Computed values

cubic cadmium sulfide in F4̄3m, #216 by rVV10 => volume 26.1 Å³ per atom; vs experiment: volume 24.81 Å³/atom (diffraction)